- non-crystalline Y₀.₅₄Si₀.₂₇Ti₀.₁₂Hf₀.₀₇Ox: r2SCAN+rVV10 (remark: a learned potential made the glass) density d 4.72 g/cm^3
- Ni3Sn-type SnMn₃: DFT (r2SCAN) magnetic moment 0.0 μ_B/atom
- orthorhombic LaGe(210) surface (space group Pnma): r2SCAN+rVV10 vacuum work function 3.3 eV
- monoclinic BiCaO₂Cl (space group P2₁/m), V_Cl migration, ion charge: -1, path: the easiest: r2SCAN on a learned potential's paths diffusion energy barrier 0.24 eV
- rhombohedral Zn₁₆RhY₂ (space group R3m): DFT (r2SCAN) real part of the dielectric constant at a wavelength of 633 nm -5.3, dielectric loss factor ε″ at 633 nm wavelength 19
- Al8N4P2SbAs (space group Cm): PET-OMat-S (machine-learned potential) (remark: without LO-TO splitting) highest optical phonon frequency at Γ 711 1/cm
- orthorhombic Pt₂IrCr₃Zr₆ (space group Cmmm): MS1 (remark: doubtful: it includes the strain energy of another functional's geometry) formation energy -0.5 eV per atom
- tetragonal ZnNbTi (space group P4/nmm): DFT (r2SCAN) Nb quadrupolar coupling constant C_Q (absolute value) 30.7 MHz, Nb NQR frequency ν_NQR (highest line) 5.12 MHz, V_zz(Zn) -4.32 ×10²¹ V/m², asymmetry parameter of the electric field gradient at Zn 0.00, Zn quadrupolar coupling constant C_Q (absolute value) 12.8 MHz, Zn NQR frequency ν_NQR (highest line) 3.83 MHz
- YOF (space group Pbca): hybrid DFT (HSE06) calculated minimum vertical gap between the valence and conduction bands 6.63 eV, calculated band gap with SOC 6.63 eV; vs experiment: YOF (R-3m): band gap = 7.2 eV (powder)
- orthorhombic Zr₃CdSe (space group Cmcm): DFT (PBEsol) bulk modulus B_0 108 GPa
- AuHf4N3 (space group P63/mmc): DFT (r2SCAN) reflectivity (450 nm) 58 %, reflectivity (550 nm) 62 %, reflectivity (633 nm) 68 %, reflectivity (650 nm) 68 %
- triclinic NaHAt (space group P1̄): r2SCAN+rVV10 CBM effective mass 0.55 mₑ